DFT results

HISS predicts that Heusler FeCo₂Ga has a theoretical VBM–CBM gap of 0.0 eV. In experiments on it, the band gap is 0 eV (metallic, no gap). r²SCAN gives CaTaAsO₆ [P3̄1c, no. 163] an E above hull of 76 meV atom⁻¹, an atomization energy per atom of 5.87 eV/atom, a crystal density of 5.81 g/cm³ and a heat of formation with spin-orbit effects included of -2.535 eV/atom. WC gives iridium diboride (IrB₂) [Pmmn, no. 59] (at p = 10 GPa) a mean density of states in a window of roughly ±0.2 eV centred on E_F of 0.264 states/eV per atom. r²SCAN predicts that the sodium copper carbide NaCuC₂ [P4/mmm, no. 123] has an absolute value of the nuclear quadrupole coupling constant of copper of 96.7 MHz, a highest-frequency Cu NQR line of 48.4 MHz, a V_zz at the C nucleus of -5.08 ×10²¹ V/m² and a η_Q(C) of 0.00. PBEsol gives Cu₃SbS₄ [P4̄3m, no. 215] a volume per atom of 19 Å³ per atom. In the lab, Cu3SbS4 (I-42m) shows a volume of 19.49 Å³/atom (diffraction). r²SCAN gives ZrMo intermetallic [Imma, no. 74] a real part of the dielectric function at 633 nm of 4.2 and an optical dielectric constant (imaginary part, 633 nm) of 26. PBEsol predicts that CaYPt₂ intermetallic [C2, no. 5] has a volume per atom of 22 Å³ per atom. r2SCAN+rVV10 with HSE06 band edges predicts that I41/amd TiO2(112) on Pm-3m SrTiO3(100) has a valence-band offset (TiO₂ minus SrTiO₃) of -0.33 eV and a conduction-band offset (TiO₂ minus SrTiO₃) of -0.08 eV. When the interface of SrTiO3 with TiO2 (anatase) is measured, the valence band offset is 0.2 eV (TiO2's edge is the higher). r2SCAN+rVV10 gives C₁₈H₂₂N₂O₄ [P1̄, no. 2] a theoretical VBM–CBM gap of 4.1 eV. r2SCAN+rVV10 predicts that the rubidium plutonium tin selenide Rb₂PuSnSe₄ [P2/m, no. 10] has an electron effective mass of 7.00 m0. r2SCAN with HSE06 band edges predicts that the Mo_Mg defect in magnesium molybdenum nitride Mg₃MoN₄ [Pmn2₁, no. 31] (4b position, fractional coordinates 0.25, 0.33, 0.5) has a (+1/0) level relative to the valence band maximum of 2.98 eV, a (+1/0) level's depth below the conduction band minimum of 1.27 eV, a (0/-1) level relative to the valence band maximum of 3.82 eV and a (0/-1) level's depth below the conduction band minimum of 0.44 eV. r²SCAN predicts that the strontium copper oxide Sr₂Cu₃O₅ [Immm, no. 71] has a ⟨q_Bader⟩(Sr) of 1.58 e, a ⟨q_Bader⟩(Cu) of 1.06 e and a ⟨q_Bader⟩(O) of -1.27 e. HSE06 gives the Hᵢ defect in α-quartz germanium dioxide (remark: the host may rearrange around H_i(-1)) a metastable (0/-1) level relative to the valence band maximum of 4.42 eV and a metastable (0/-1) level's depth below the conduction band minimum of 1.04 eV. HSE06 predicts that calcium titanate (CaTiO₃) [P4mm, no. 99] has a theoretical E_g (direct) of 4.48 eV and a theoretical band-gap energy (incl. SOC) of 3.76 eV. When CaTiO3 (Pnma) is measured, the band gap is 3.24 eV (powder, diffuse reflectance). When CaTiO3 (orthorhombic perovskite, Pnma) is measured, the smallest direct gap is 3.5 eV (Gamma-Gamma, approximate). r²SCAN gives Ru₄Rh intermetallic [P3̄m1, no. 164] a lattice parameter a of 2.704 angstrom, a unit-cell parameter c of 21.38 angstrom, a crystal density of 12.44 g/cm³, an average nearest-neighbor distance ⟨d_NN⟩ of 2.633 angstrom and a separation of the closest pair of atoms of 2.616 angstrom. r²SCAN predicts that Ca5MoN5 [Pbcm] has a G-modulus of 54.6 GPa, a Young's modulus of 137 GPa, a Poisson ratio (ν) of 0.25, a crystal density of 3.47 g/cm³, a bulk modulus −V(∂P/∂V) of 91.1 GPa and a universal anisotropy index A^U of 0.15.